We ran r²SCAN on SrAgScSe3 [C2/m] and found that its shortest Ag–Se bond length is 2.61 Å, its shortest Sc–Se bond length is 2.74 Å and its shortest Sr–Se bond length is 3.05 Å.
We ran HSE06+D3 on a sheet of ordered GaTe0.5S0.5 [P-3m1] (1 monolayer) (remark: doubtful) and found that its surface electron affinity (EA) is 3.53 eV.
When Sr2MgZn2 [C2/c] is calculated with r²SCAN, the elastic stiffness constant C44 is 12.4 GPa, the elastic stiffness constant C55 is 15.4 GPa, the elastic stiffness constant C66 is 9.8 GPa, the elastic stiffness constant C15 is -2.3 GPa, the elastic stiffness constant C25 is -2.5 GPa and the elastic stiffness constant C35 is 4.7 GPa.
We ran r²SCAN on TiTaFeRu [P4mm] and found that its absolute local spin moment on Ti including SOC is 0.31 μB, its absolute local spin moment on Ta including SOC is 0.17 μB, its absolute local spin moment on Fe including SOC is 1.65 μB and its total spin moment M_spin with spin–orbit coupling (SOC) is 0.89 μB per formula unit.
We ran r²SCAN on the (0001) surface of TlNbSe2 [P-6m2] and found that its surface energy per unit area is 0.23 J/m².
When Hf2CrAl [P4/mmm] is calculated with r²SCAN, the Curie point is 285 K, the mean-field estimate of the ordering temperature is 406 K, the Curie-Weiss temperature θCW is 406 K and the width of the magnon spectrum is 442 meV.
We ran r2SCAN+rVV10 on a-Se-Si-Ge (15 at.% Si and 12 at.% Ge, balance Se) (remark: a learned potential made the glass) and found that its optical dielectric constant is 5.60 and its static relative permittivity is 7.37.
When Pt12In3Bi [P4/mmm] is calculated with r²SCAN, the theoretical band gap in the presence of spin-orbit coupling is 0.00 eV.
We ran r²SCAN on Pd6AuIn [C2/m] and found that its bulk modulus is 169 GPa.
We ran r²SCAN on Y2Au3ZnAl4 [P-4m2] and found that its CIELAB lightness L* is 73, its color coordinate a* is 2, its CIELAB b* is -3 and its chroma C* is 3.
Measurements on unstrained CuAlSe2 (I-42d) find a volume of 21.54 Å³/atom (diffraction). We ran SOGGA on CuAlSe2 [P42/m] (under biaxial strain of +1.5% in the (001) plane) and found that its V/N is 24.5 Å3/atom.
When the 193Ir Mössbauer spectrum of Ni6IrZn3 [P21/m] is calculated with r²SCAN, the isomeric shift of iridium referred to Ir metal is 0.88 mm/s.
We ran LDA on TaNbMo2P4 [Pmm2] and found that its ΔEf is -0.91 eV per atom.
When the (021) surface of BiGaO3 [Cm] is calculated with r²SCAN, the surface energy per unit area is 0.94 J/m².
When the (021) surface of La2Pd4Ga3 [Cmce] is calculated with r²SCAN, the WF is 3.11 eV.
When Zr2NiS4 [Cm] (-3% uniaxial strain along [010]) is calculated with GFN1-xTB (tight binding) (remark: doubtful: it relaxed to a cell whose proportions differ from the given one's by over 8%), the E_strained − E_unstrained is 3.466 meV atom⁻¹ and the tension-positive uniaxial stress is -1.843 GPa.
We ran r2SCAN+U on Ca2MnVO6 [P-1] and found that its density is 4.31 g/cm^3.
We ran r²SCAN on Bi7GeRu16O48 [P-31m] and found that its maximum local magnetic moment is 1.30 μB, its magnetisation μ0M is 0.00 T, its Fermi-level spin polarization magnitude is 0.00 % and its energy change from FM to the most stable non-FM ordering is -61.9 meV per magnetic atom.
When Mn2VGa [P4/mmm] is calculated with r2SCAN + SOC, the V orbital magnetic moment (spin quantization axis along c) is -0.022 μB and the orbital moment of V for a-axis magnetisation is -0.022 μB.
When TiHg [P4/mmm] is calculated with r²SCAN, the ΔEf is -0.12 eV per atom.
We ran r2SCAN+D4 on HoICl2 [C2/m] and found that its density is 4.34 g/cm^3 and its energy above the convex hull of competing phases is 1 meV atom⁻¹.
When Ni5Pt7 [C2] is calculated with r²SCAN, the magnetization M is 0.59 μ_B/atom.
When Sm6IrO12 [R-3] is calculated with SevenNet-0 (machine-learned potential), the V/N is 14.8 Å3/atom.
When a magnesium-on-yttrium substitution (MgY) in SrY2Si3O10 [P-1] (2i site, fractional coordinates 0.34, 0.24, 0.69, growth regime where this defect forms most readily) is calculated with r2SCAN with HSE06 band edges (remark: further charges may be stable), the formation energy (EF = Eg/2) is -0.07 eV.